First-principles data

DFT-r2SCAN run on Heusler Au2InU finished: volume = 21.9 Å³/atom; vs lab value: volume 21.15 Å³/atom (diffraction)
r2SCAN+rVV10 run on Cs2Pd3Se4 in Fmmm, no. 69 finished: volume = 28.2 Å³/atom
DFT-PBEsol run on LuScSe2 in R3m, no. 160 finished: volume = 20.6 Å³/atom
DFT-r2SCAN run on Au2ScY2 in P4/mbm, no. 127 finished: volume = 24.1 Å³/atom
r2SCAN+rVV10 run on AsLa4Se3 in Cmmm, no. 65 finished: volume = 28.4 Å³/atom
DFT-HSE06 run on PbCd16Zn15Se32 in I-4m2 finished: volume = 26.4 Å³/atom
DFT-PBEsol run on Hf2KLaO6 in Amm2, no. 38, Amm2 symmetry before relaxation finished: volume = 13.6 Å³/atom
DFT-r2SCAN run on Co3NiAlSi3 in Pm finished: volume = 11.8 Å³/atom
DFT-r2SCAN run on Ag3CuTi2 in P-6m2, no. 187 finished: volume = 16.0 Å³/atom
PET-MAD-S 1.6 (machine-learned potential) run on Cd3Mg6Zn in Cm, no. 8 finished: volume = 21.6 Å³/atom
DFT-HSE06 run on Cu2PbSe4Zn in I-4, no. 82, P = 4 GPa finished: volume = 22.7 Å³/atom
PET-OMAD-S (machine-learned potential) run on As3Sr2Zn2 in C2/m, no. 12, -2.4% equibiaxial strain in (001) finished: volume = 22.6 Å³/atom; vs lab value: unstrained As3Sr2Zn2 (C2/m): volume 23.86 Å³/atom (173 K, diffraction)
DFT-r2SCAN run on In12PtSc4 in Im-3m, no. 229 finished: volume = 22.8 Å³/atom
HISS run on Ta5V in Cmmm, no. 65, +2.25% equibiaxial strain in (010) finished: volume = 17.7 Å³/atom
DFT-r2SCAN run on La2Pd3Si in Pmm2, no. 25 finished: volume = 22.3 Å³/atom
DFT-r2SCAN run on Au3Zr in Pmmn, no. 59 finished: volume = 18.3 Å³/atom
revPBE+D3 run on Hf3Si2 in P4/mbm, no. 127 finished: volume = 17.4 Å³/atom
DFT-r2SCAN run on O6PmSbSn in P-31c, no. 163 finished: volume = 13.7 Å³/atom
SCAN+rVV10 run on CsZnAlF6 in P312 finished: volume = 16.5 Å³/atom
rev-vdW-DF2 run on NbS4Ta in Cm, no. 8 finished: volume = 19.2 Å³/atom
DFT-r2SCAN run on theta-Al2Cu finished: volume = 14.4 Å³/atom; vs lab value: volume 14.96 Å³/atom (diffraction)
MS-PBEl run on LaP2Pt2Sr in P-3m1, no. 164, +1% equibiaxial strain in (0001) finished: volume = 22.0 Å³/atom
DFT-PBEsol run on Ba2PdS in Fd-3m, no. 227 finished: volume = 32.4 Å³/atom
AM05 run on MoNb2P4Ta in Pmm2, no. 25 finished: volume = 15.1 Å³/atom